LiVO2 in C2/m, monoclinic, T/K = 600 / r2SCAN+U / lattice thermal conductivity: 5.1 W/m·K / kL (no isotope scattering): 5.2 W/m·K / polycrystalline lattice thermal conductivity (100 nm grain size): 4.6 W/m·K / lattice component of thermal diffusivity: 1.2 mm²/s / volumetric heat capacity at constant volume: 4.30 MJ/(m³ K) / heat-capacity-weighted anharmonic phonon linewidth as a percentage of frequency: 6.2
MgAl2GeN4 in I-42m, tetragonal, T/K = 600 / DFT-r2SCAN / lattice thermal conductivity along the a axis: 40 W/m·K / lattice thermal conductivity along the b axis: 40 W/m·K / LTC along the c-axis: 39 W/m·K
beta-beryllium oxide, T/K = 600 / DFT-r2SCAN / lattice thermal conductivity: 73 W/m·K / kL (no isotope scattering): 74 W/m·K / polycrystalline lattice thermal conductivity (100 nm grain size): 50 W/m·K / lattice component of thermal diffusivity: 15 mm²/s / volumetric heat capacity at constant volume: 4.79 MJ/(m³ K) / heat-capacity-weighted anharmonic phonon linewidth as a percentage of frequency: 0.95
monoclinic zirconia, T/K = 300 / DFT-r2SCAN / lattice thermal conductivity along the a axis: 9.8 W/m·K / lattice thermal conductivity along the b axis: 12 W/m·K / LTC along the c-axis: 9.1 W/m·K; vs lab value: thermal conductivity 7.1 W/(m K) (monoclinic, ceramic, 298 K), thermal conductivity 7.1 W/(m K) (monoclinic, ceramic, 298 K, undoped)
Sr2LuRuO6 double perovskite, T/K = 300 / DFT-r2SCAN / lattice thermal conductivity: 3.4 W/m·K / kL (no isotope scattering): 3.4 W/m·K / polycrystalline lattice thermal conductivity (100 nm grain size): 2.5 W/m·K / lattice component of thermal diffusivity: 1.3 mm²/s / volumetric heat capacity at constant volume: 2.53 MJ/(m³ K) / heat-capacity-weighted anharmonic phonon linewidth as a percentage of frequency: 2.7
ordered GaTe0.25Se0.75 in P6_3mc, hexagonal, T/K = 600 / r2SCAN+rVV10 / lattice thermal conductivity along the a axis: 8.0 W/m·K / lattice thermal conductivity along the b axis: 8.0 W/m·K / LTC along the c-axis: 0.41 W/m·K
Sr4CaF10 in I4/m, at 600 K / DFT-r2SCAN / lattice thermal conductivity along the a axis: 2.6 W/m·K / lattice thermal conductivity along the b axis: 2.6 W/m·K / LTC along the c-axis: 2.7 W/m·K
D022 VNi3, T/K = 600 / DFT-r2SCAN (remark: metallic, and in good metals electrons carry most of the heat; by r2SCAN, their part is 54 W/(m K) at 300 K; the lattice part leaves out scattering by electrons, so may be too high) / lattice thermal conductivity along the a axis: 12 W/m·K / lattice thermal conductivity along the b axis: 12 W/m·K / LTC along the c-axis: 9.8 W/m·K
Zn2Ga2O5 in R3m, rhombohedral, T/K = 300 / DFT-r2SCAN / lattice thermal conductivity along the a axis: 11 W/m·K / lattice thermal conductivity along the b axis: 11 W/m·K / LTC along the c-axis: 9.2 W/m·K
BaGe7P12 in R-3, at 600 K / DFT-r2SCAN / lattice thermal conductivity along the a axis: 1.9 W/m·K / lattice thermal conductivity along the b axis: 1.9 W/m·K / LTC along the c-axis: 1.6 W/m·K
Cu3TaSe2S2 in Cmm2, at 300 K / DFT-r2SCAN / lattice thermal conductivity along the a axis: 5.6 W/m·K / lattice thermal conductivity along the b axis: 5.2 W/m·K / LTC along the c-axis: 5.1 W/m·K
Mg3BiSb in P2_1/m, monoclinic, T/K = 300 / r2SCAN+rVV10 / lattice thermal conductivity along the a axis: 1.6 W/m·K / lattice thermal conductivity along the b axis: 3.4 W/m·K / LTC along the c-axis: 2.0 W/m·K
orthorhombic yttrium manganite, T/K = 300 / r2SCAN+U / lattice thermal conductivity along the a axis: 5.0 W/m·K / lattice thermal conductivity along the b axis: 6.6 W/m·K / LTC along the c-axis: 5.9 W/m·K
Sr2MgSb2 in Cmc2_1, orthorhombic, T/K = 300 / r2SCAN+rVV10 / lattice thermal conductivity: 2.1 W/m·K / kL (no isotope scattering): 2.1 W/m·K / polycrystalline lattice thermal conductivity (100 nm grain size): 1.5 W/m·K / lattice component of thermal diffusivity: 1.7 mm²/s / volumetric heat capacity at constant volume: 1.18 MJ/(m³ K) / heat-capacity-weighted anharmonic phonon linewidth as a percentage of frequency: 1.5
Cs2IrOCl5 in Cmcm, at 300 K / r2SCAN+rVV10 / lattice thermal conductivity: 0.43 W/m·K / kL (no isotope scattering): 0.44 W/m·K / polycrystalline lattice thermal conductivity (100 nm grain size): 0.38 W/m·K / lattice component of thermal diffusivity: 0.31 mm²/s / volumetric heat capacity at constant volume: 1.39 MJ/(m³ K) / heat-capacity-weighted anharmonic phonon linewidth as a percentage of frequency: 4.9
weberite lead antimonate in Ima2, orthorhombic, T/K = 300 / DFT-r2SCAN / lattice thermal conductivity along the a axis: 1.8 W/m·K / lattice thermal conductivity along the b axis: 1.6 W/m·K / LTC along the c-axis: 1.6 W/m·K
Ru4Si3 in Pnma, orthorhombic, T/K = 300 / DFT-r2SCAN (remark: metallic, and in good metals electrons carry most of the heat; the lattice part leaves out scattering by electrons, so may be too high) / lattice thermal conductivity: 3.4 W/m·K / kL (no isotope scattering): 3.4 W/m·K / polycrystalline lattice thermal conductivity (100 nm grain size): 2.7 W/m·K / lattice component of thermal diffusivity: 1.2 mm²/s / volumetric heat capacity at constant volume: 2.90 MJ/(m³ K) / heat-capacity-weighted anharmonic phonon linewidth as a percentage of frequency: 2.4
Ca2Ti3O8 in C2/m, monoclinic, T/K = 300 / DFT-r2SCAN / lattice thermal conductivity along the a axis: 2.9 W/m·K / lattice thermal conductivity along the b axis: 3.0 W/m·K / LTC along the c-axis: 3.6 W/m·K
TlCuZrSe3 in Cmcm, orthorhombic, T/K = 300 / DFT-r2SCAN / lattice thermal conductivity along the a axis: 1.6 W/m·K / lattice thermal conductivity along the b axis: 0.36 W/m·K / LTC along the c-axis: 1.2 W/m·K; vs lab value: thermal conductivity 0.88 W/(m K) (295 K), thermal conductivity 1.15 W/(m K) (295 K)
Sr3Al2N4 in Pnna, orthorhombic, T/K = 600 / DFT-r2SCAN / lattice thermal conductivity: 2.3 W/m·K / kL (no isotope scattering): 2.3 W/m·K / polycrystalline lattice thermal conductivity (100 nm grain size): 2.1 W/m·K / lattice component of thermal diffusivity: 0.92 mm²/s / volumetric heat capacity at constant volume: 2.46 MJ/(m³ K) / heat-capacity-weighted anharmonic phonon linewidth as a percentage of frequency: 3.9
Nb2RuPtSn2 in I-42d, tetragonal, T/K = 600 / DFT-r2SCAN / lattice thermal conductivity: 5.7 W/m·K / kL (no isotope scattering): 5.8 W/m·K / polycrystalline lattice thermal conductivity (100 nm grain size): 3.7 W/m·K / lattice component of thermal diffusivity: 2.8 mm²/s / volumetric heat capacity at constant volume: 2.05 MJ/(m³ K) / heat-capacity-weighted anharmonic phonon linewidth as a percentage of frequency: 0.99
Sr2BiFeO6 in P2_1/c, monoclinic, T/K = 300 / r2SCAN+U / lattice thermal conductivity: 3.0 W/m·K / kL (no isotope scattering): 3.0 W/m·K / polycrystalline lattice thermal conductivity (100 nm grain size): 2.3 W/m·K / lattice component of thermal diffusivity: 1.2 mm²/s / volumetric heat capacity at constant volume: 2.62 MJ/(m³ K) / heat-capacity-weighted anharmonic phonon linewidth as a percentage of frequency: 3.5
LiSmP4O12 in C2/c, monoclinic, T/K = 600 / DFT-r2SCAN / lattice thermal conductivity along the a axis: 1.9 W/m·K / lattice thermal conductivity along the b axis: 1.9 W/m·K / LTC along the c-axis: 1.7 W/m·K
La2CuInS5 in Cmc2_1, orthorhombic, T/K = 300 / DFT-r2SCAN / lattice thermal conductivity along the a axis: 2.5 W/m·K / lattice thermal conductivity along the b axis: 1.7 W/m·K / LTC along the c-axis: 1.8 W/m·K